DFT results

1. YBO3 (R-3c), at a temperature of 300 K: r2SCAN force from third-order IFCs as % of that from second-order IFCs at classical thermal displacements 14, 100 × τ_4ph⁻¹/τ_total⁻¹ for heat-carrying modes 8, percent of lattice heat conduction due to interband phonon tunneling 5
2. C6H7BrO3 (P2_12_12_1): r²SCAN+rVV10 ΔE_hull 347 meV/atom, cohesion energy 4.56 eV/atom, calculated density 2.09 g/cm3
3. HoWC2 (Pnma): r2SCAN W–C nearest-neighbor distance 2.01 Å, Ho–C nearest-neighbor distance 2.44 Å
4. BaCaO2 (Pnma), Mn on Ca's site, in the growth that favours it most: r²SCAN with HSE06 band edges defect formation energy at the valence band maximum (q = +3) -4.23 eV, defect formation energy at the valence band maximum (q = +2) -3.57 eV, defect formation energy at the valence band maximum (q = +1) -2.24 eV, defect formation energy at the valence band maximum (q = -1) 4.36 eV
5. BaZn11Al (C2/m): r2SCAN ε_2^inter(3 eV) 11, ε_2^inter(5 eV) 3.2
6. ZrAgSn2 (P4/nmm): r2SCAN D(E_F) with spin-orbit interaction 0.48 per eV per atom
7. double perovskite La2ZnPtO6, nitrogen substitutional on oxygen, on the 4e position, fractional coordinates 0.26, 0.7, 0.05: r²SCAN with HSE06 band edges ZPL energy for electron capture by the 0 charge state 1.71 eV, Franck–Condon relaxation energy on electron trapping by the 0 charge state 0.67 eV, average phonon energy ⟨ħω⟩ for electron trapping at a defect of charge 0 51 meV, lower-bound estimate of the Huang–Rhys parameter S for electron trapping in charge state 0 13.1, classical barrier for nonradiative electron capture in the 0 charge state 0.40 eV, luminescence peak if a centre of charge 0 captures an electron radiatively 1.03 eV
8. In5GaP6 (P3m1): r2SCAN m_e* 0.11 m0
9. amorphous Ti58Ni36Y6: r2SCAN (remark: a learned potential made the glass) mass density (ρ) 5.842 g/cm3, E_form -0.180 eV/atom
10. Ba2MnSi2O7 (C2/c): r²SCAN+U cell volume per atom 15.3 Å³ per atom
11. luzonite-type In0.25Ga0.75P (P-43m), phosphorus-on-indium antisite defect: r²SCAN with HSE06 band edges number of unpaired electrons in the +2 charge state 0.00, number of unpaired electrons in the +1 charge state 1, number of unpaired electrons in the 0 charge state 0.00, number of unpaired electrons in the -1 charge state 1
12. C10H10CdCl2N2 (P21/c): r²SCAN+rVV10 V_zz at the Cl nucleus -6.26 ×10²¹ V/m², asymmetry parameter of the electric field gradient at Cl 0.10, absolute value of the nuclear quadrupole coupling constant of chlorine 12.4 MHz, highest nuclear quadrupole resonance frequency of chlorine 6.19 MHz
13. ZrTi2SnC (P4/mmm): r2SCAN g(E_F) 0.36 per eV per atom
14. KLi2P (10-10) surface (P6/mmm): r2SCAN surface energy per unit area 0.31 J/m2
15. EuPtSi (P213): r2SCAN upper limit of the phonon spectrum 406 cm-1, phonon band center 167 cm-1, Debye temperature θ_D from the average phonon frequency 321 K, maximum phonon gap 161 cm-1, zero-point energy 31.1 meV/atom, specific heat capacity at constant volume c_V (T = 298 K) 0.184 kJ/(kg K)
16. Pd2Pt4Cu (C2/m): r2SCAN (remark: metallic, and in good metals electrons carry most of the heat) ratio of bulk to shear moduli (K/G) 3.59, longitudinal acoustic velocity 4.30 km/s, sound velocity v_T (shear mode) 1.94 km/s, v_m 2.18 km/s, Debye temp. 265 K, κ_ph,min 0.76 W m-1 K-1
17. Sr2Ag3Ge (Pmm2): r2SCAN unscreened Drude ħω_p 4.19 eV, lowest principal unscreened plasma frequency 3.77 eV, lowest plasmon energy ħω_pl 10.58 eV, solar energy absorption of an opaque layer 42 %, visible light transmission (VLT) through a 10 nm film 32 %, hyperbolic bandwidth 0.00 eV
18. Ca2Ga2O2Se3 (P-3m1): r²SCAN+rVV10 calculated band gap of the monolayer 0.47 eV
19. MnCoGe (Pnma), neutral Mn vacancy, Mn-rich: r2SCAN E_f (unrelaxed) 2.04 eV
20. anatase-type TaON: r2SCAN Fröhlich polaron constant α of conduction electrons 1.08, electron polaron stabilization energy 89 meV, effective mass of the electron polaron 0.52 m0, hole Fröhlich coupling constant 1.24, polaronic binding energy of a hole 103 meV, m* (hole polaron) 0.77 m0
21. Tl2LaNpSe4 (P2/m): r²SCAN+rVV10 Np-projected spin moment magnitude from a calculation with spin-orbit coupling 3.59 μB
22. CaMg4Pd (Pmma): r2SCAN cell volume per atom 23.5 Å³ per atom
23. K5Se3 (I4/m): r²SCAN+rVV10 mean atoms-in-molecules (AIM) basin volume for K 22.1 Å³, mean atoms-in-molecules (AIM) basin volume for Se 45.1 Å³
24. La4Si2O7S3 (I41/amd), La vacancy, site 16h at 0 0.01 0.34, in the growth that favours it most: r²SCAN with HSE06 band edges defect formation energy at the valence band maximum (q = +1) 1.83 eV, defect formation energy at the valence band maximum (q = 0) 3.33 eV, defect formation energy at the valence band maximum (q = -1) 3.98 eV, defect formation energy at the valence band maximum (q = -2) 4.66 eV, defect formation energy at the valence band maximum (q = -3) 5.89 eV
25. NaAg2NpCl8 (P-1): r²SCAN+rVV10 E_form -1.49 eV/atom
26. KTl2TbBr6 (R3): HSE06 (remark: 4f levels left out) calculated band gap 4.89 eV
27. ScAlO3 perovskite (Pnma): r²SCANh cell volume per atom 9.2 Å³ per atom; vs experiment: volume = 9.30 Å³/atom (283 K, diffraction)
28. K2Ca6Si4O15 (P2/c), Al on Si's site, site 4g at 0.22 0.21 0.24: r²SCAN with HSE06 band edges (0/−1) thermodynamic transition level above the valence band edge 1.29 eV, (0/−1) thermodynamic transition level below the conduction band edge 5.37 eV
29. 6H-ZnS: r2SCAN static k value 8.5; vs experiment: ZnS (phase not stated): static permittivity = 8.32 (298 K, component 11, clamped, at 10 kHz)
30. Sr3Ag3In8 (Immm): r2SCAN Re ε_r at 633 nm wavelength -4.9, imaginary part of the dielectric function at 633 nm 27
31. GdRhTe (F-43m): r2SCAN mean atoms-in-molecules (AIM) basin volume for Gd 17.8 Å³, mean atoms-in-molecules (AIM) basin volume for Rh 21.5 Å³, mean atoms-in-molecules (AIM) basin volume for Te 30.7 Å³
32. GaBiSe (P21/m), on the lattice of AlBiSe: rVV10 calculated band gap 0.17 eV